TiP-type ZrAs | r2SCAN | plasma energy (a): 3.2 eV | plasma energy (c): 2.3 eV
cubic Ga<sub>12</sub>PdY<sub>4</sub> (Im-3m) | r2SCAN | plasma energy: 3.6 eV | root mean square Fermi speed: 0.65 ×10⁶ m/s | coupling weighted logarithmic mean phonon energy: 15 meV | coupling weighted root mean square phonon energy: 17 meV | lambda times mean square phonon energy: 89 meV² | phonon energy below which half of lambda lies: 16 meV
hexagonal PtBa (P6<sub>3</sub>/mmc) | r2SCAN | plasma energy (a): 2.2 eV | plasma energy (c): 2.5 eV
tetragonal Ir<sub>2</sub>BaB<sub>2</sub> (I4/mmm) | r2SCAN | plasma energy (a): 3.5 eV | plasma energy (c): 2.6 eV
Cu3SbSe4 (I-42m) | r2SCAN | plasma energy (a): 1.9 eV | plasma energy (c): 1.5 eV
CaRh2P2 (I4/mmm) | r2SCAN | plasma energy: 3.0 eV | root mean square Fermi speed: 0.29 ×10⁶ m/s | coupling weighted logarithmic mean phonon energy: 24 meV | coupling weighted root mean square phonon energy: 29 meV | lambda times mean square phonon energy: 490 meV² | phonon energy below which half of lambda lies: 23 meV
tetragonal Sn<sub>2</sub>ZnNiLa (P4/nmm) | r2SCAN | plasma energy (a): 4.7 eV | plasma energy (c): 2.6 eV
orthorhombic Rh<sub>2</sub>GeAs (Pmc2<sub>1</sub>) | r2SCAN | plasma energy (a): 4.7 eV | plasma energy (b): 3.1 eV | plasma energy (c): 2.7 eV
hexagonal InZr<sub>2</sub>N (P6<sub>3</sub>/mmc) | r2SCAN | plasma energy (a): 3.8 eV | plasma energy (c): 3.6 eV
LaNi2AsN (Cmcm) | r2SCAN | plasma energy: 3.2 eV | root mean square Fermi speed: 0.28 ×10⁶ m/s | states of both spins at Fermi level: 0.72 per eV per atom | electron phonon coupling lambda: 0.33 | transport electron phonon coupling: 0.35 | phonon energy below which half of the transport coupling lies: 20 meV
orthorhombic Sc<sub>2</sub>GeAs (Cmcm) | r2SCAN | plasma energy (a): 2.3 eV | plasma energy (b): 2.4 eV | plasma energy (c): 3.8 eV
TaO (Pm-3m) | PBEsol + spin-orbit coupling | plasma energy: 5.3 eV | root mean square Fermi speed: 0.65 ×10⁶ m/s | states of both spins at Fermi level: 0.31 per eV per atom | electron phonon coupling lambda: 0.48 | transport electron phonon coupling: 0.51 | phonon energy below which half of the transport coupling lies: 17 meV
hexagonal Rh<sub>3</sub>La<sub>7</sub> (P6<sub>3</sub>mc) | r2SCAN | plasma energy: 1.9 eV | root mean square Fermi speed: 0.21 ×10⁶ m/s | states of both spins at Fermi level: 0.96 per eV per atom | electron phonon coupling lambda: 0.87 | transport electron phonon coupling: 0.86 | phonon energy below which half of the transport coupling lies: 7.1 meV [observed: electron–phonon coupling constant 0.64 (by McMillan's formula, McMillan formula from Tc and heat-capacity Debye temperature)]
tetragonal InAu<sub>2</sub>Y<sub>2</sub> (P4/mbm) | r2SCAN | plasma energy (a): 3.0 eV | plasma energy (c): 5.5 eV
1T-Ta<sub>2</sub>CS<sub>2</sub> (P-3m1) | PBEsol + spin-orbit coupling | plasma energy: 3.9 eV | root mean square Fermi speed: 0.63 ×10⁶ m/s | states of both spins at Fermi level: 0.23 per eV per atom | electron phonon coupling lambda: 0.49 | transport electron phonon coupling: 0.67 | phonon energy below which half of the transport coupling lies: 14 meV